Calculated properties

We ran HSE on Ca3RhC3N3 (P63/m, no. 176) and found that its calculated energy band gap is 1.29 eV.
We ran evGW0 on Zn2PN3 (Cmc21, no. 36) and found that its calculated energy band gap is 4.71 eV. Experimentally, it has a band gap of 3.8 eV (powder, 295 K, diffuse reflectance).
We ran r²SCAN on Ru5Nb4Zr (P4/mmm, no. 123) and found that its calculated energy band gap is 0.00 eV.
When Cu3AsTe4 (I-42m, no. 121) is calculated with HSE, the calculated energy band gap is 0.00 eV.